Calculated properties

At the r²SCAN level, Al$_3$Rh$_2$FeZr$_2$Hf [Amm2, No. 38] shows a max. atomic-sphere spin moment m$_s$ of 1.99 μ_B. According to r²SCAN, Cu$_{15}$Mn$_2$Y$_2$ [R$\bar{3}$m, No. 166] has a max. atomic-sphere spin moment m$_s$ of 3.73 μ_B. According to r²SCAN+U, PdFeSbO$_6$ [P$\bar{3}$1c, No. 163] has a max. atomic-sphere spin moment m$_s$ of 4.05 μ_B, a mean spin splitting ⟨ΔE$_s$⟩ of the filled bands (topmost 1 eV) of 0.022 eV, an average spin splitting in the lowest 1 eV of unoccupied states of 0.028 eV and an E(best non-AM order) − E(best AM order) of 4.7 meV per magnetic atom. At the r²SCAN level, Mn$_{11}$ScB [P1, No. 1] shows a max. atomic-sphere spin moment m$_s$ of 3.57 μ_B. According to r²SCAN, Sc4CoZn [C2/c] has a max. atomic-sphere spin moment m$_s$ of 0.18 μ_B. At the r²SCAN level, Cr$_2$N (dichromium nitride) [P2$_1$/c, No. 14] shows a max. atomic-sphere spin moment m$_s$ of 2.11 μ_B. According to r²SCAN, Fe$_2$KSe$_3$ [Cmcm, No. 63] has a max. atomic-sphere spin moment m$_s$ of 3.19 μ_B and an E(best non-AM order) − E(best AM order) of -5.5 meV per magnetic atom. In experiments on it, the ordered moment is 2.1 μB (for Fe, give or take 0.1, at 5 K, by neutron diffraction, on a polycrystal). At the r²SCAN level, Al$_4$Mn$_2$Sc [I4/mmm, No. 139] shows a max. atomic-sphere spin moment m$_s$ of 2.99 μ_B. According to r²SCAN+rVV10, MnCs$_4$As$_2$S$_8$ [P$\bar{1}$, No. 2] has a max. atomic-sphere spin moment m$_s$ of 4.38 μ_B. At the r²SCAN+U level, FeK$_4$O$_4$ [P$\bar{1}$, No. 2] shows a max. atomic-sphere spin moment m$_s$ of 3.06 μ_B. At the r²SCAN level, Mg2MnRuAs2 [Ibam] shows a max. atomic-sphere spin moment m$_s$ of 3.52 μ_B. At the r²SCAN+U level, NiSrF$_5$ [P2$_1$/c, No. 14] shows a max. atomic-sphere spin moment m$_s$ of 0.91 μ_B and an E(best non-AM order) − E(best AM order) of -0.1 meV per magnetic atom. According to r²SCAN+U, UCrBa$_2$O$_6$ [Fm$\bar{3}$m, No. 225] has a max. atomic-sphere spin moment m$_s$ of 2.44 μ_B. According to r²SCAN+U, KMnCl$_3$ (potassium manganese chloride) [Pnma, No. 62] has a max. atomic-sphere spin moment m$_s$ of 4.49 μ_B, a mean spin splitting ⟨ΔE$_s$⟩ of the filled bands (topmost 1 eV) of 0.009 eV, an average spin splitting in the lowest 1 eV of unoccupied states of 0.007 eV and an E(best non-AM order) − E(best AM order) of 4.5 meV per magnetic atom. As measured, it has an ordered moment of 4.6 μB (α, for Mn). According to r²SCAN+rVV10, PuCu$_2$Ba$_2$Se$_5$ [C2/m, No. 12] has a max. atomic-sphere spin moment m$_s$ of 4.40 μ_B. At the r²SCAN+U level, BaPu2F8 [P-1] shows a max. atomic-sphere spin moment m$_s$ of 4.42 μ_B. At the r²SCAN level, AlPd$_6$V [P4/mmm, No. 123] shows a max. atomic-sphere spin moment m$_s$ of 1.59 μ_B. According to r²SCAN, V$_2$AmYO$_8$ [I$\bar{4}$m2, No. 119] has a max. atomic-sphere spin moment m$_s$ of 5.39 μ_B. According to r²SCAN+U, Cu$_2$Mg$_3$As$_3$O$_{12}$ [C2/c, No. 15] has a max. atomic-sphere spin moment m$_s$ of 0.71 μ_B. According to r²SCAN, CrRh$_2$Si [I4/mmm, No. 139] has a max. atomic-sphere spin moment m$_s$ of 2.74 μ_B. At the r²SCAN level, VPtSi [P63/mmc] shows a max. atomic-sphere spin moment m$_s$ of 1.99 μ_B, a mean spin splitting ⟨ΔE$_s$⟩ of the filled bands (topmost 1 eV) of 0.074 eV, an average spin splitting in the lowest 1 eV of unoccupied states of 0.12 eV, a highest degree of spin polarisation of an electric current of 0.0 % and an E(best non-AM order) − E(best AM order) of 45 meV per magnetic atom.